r2SCAN predicts that Co2PdPtSi2 in P4mm has a volume of 13 Å3/atom.

PBEsol predicts that VNi in P4/mmm (-1% [001] uniaxial strain) has a volume of 11 Å3/atom.

r2SCAN predicts that La3Co2Ga3 in Cmcm (nonmagnetic calculation) has a volume of 21 Å3/atom.

r2SCAN predicts that Dy2W3O12 in C2/c has a volume of 13 Å3/atom. Measurements on it find a volume of 13.48 Å³/atom (diffraction).

SevenNet-0 (machine-learned potential) gives Pb3CdSe4 in C2/m (-0.75% biaxial strain in the (010) plane) a volume of 28 Å3/atom.

PBEsol predicts that rock-salt TiC in Fm-3m has a volume of 10 Å3/atom. In experiments on TiC (Fm-3m), the volume is 10.13 Å³/atom (diffraction).

r2SCAN-L gives AgSnBi2Te4 in P2/m a volume of 31 Å3/atom.

r2SCAN gives Pd7AuGe2 in I4/mmm a volume of 16 Å3/atom.

r2SCAN+rVV10 predicts that AgCdCl4 in P21/c has a volume of 24 Å3/atom.

HSE06 gives Co5Ti6 in Immm a volume of 13 Å3/atom.

r2SCAN+rVV10 predicts that CsGdZnSe3 in Cmcm has a volume of 30 Å3/atom. As measured, it has a volume of 30.14 Å³/atom (153 K, diffraction).

r2SCAN gives TeO2 in Fdd2 (under 15 GPa) a volume of 13 Å3/atom. Experiment gives TeO2 (P41212) at ambient pressure a volume of 14.70 Å³/atom (diffraction).

r2SCAN gives NbSn2 in I4/mmm a volume of 21 Å3/atom. As measured, NbSn2 (Fddd) has a volume of 22.19 Å³/atom (diffraction).

r2SCAN predicts that Nb2Cr3Si3 in Amm2 has a volume of 14 Å3/atom.

PBEsol predicts that Fe6GaAl5 in Cmmm (nonmagnetic calculation) has a volume of 11 Å3/atom.

SevenNet-0 (machine-learned potential) predicts that InGa3SbAs3 in Pm has a volume of 27 Å3/atom.

r2SCAN predicts that Na3AgCd2Bi2O in Immm has a volume of 23 Å3/atom.

r2SCAN gives Ca6Pd3Pt in P21/m a volume of 27 Å3/atom.

r2SCAN gives WRh2Zn in Fm-3m a volume of 14 Å3/atom.

r2SCAN predicts that Pd2HfSb in P4/mmm has a volume of 19 Å3/atom.

HSE06 gives RbCeS2 in R-3m a volume of 30 Å3/atom. As measured, it has a volume of 29.77 Å³/atom (293 K, diffraction).

r2SCAN predicts that La3TeS2 in P-3m1 has a volume of 28 Å3/atom.

r2SCAN+rVV10 predicts that Ag2Te3 in Fdd2 has a volume of 26 Å3/atom.

r2SCAN predicts that ScPTe in Pnma has a volume of 21 Å3/atom.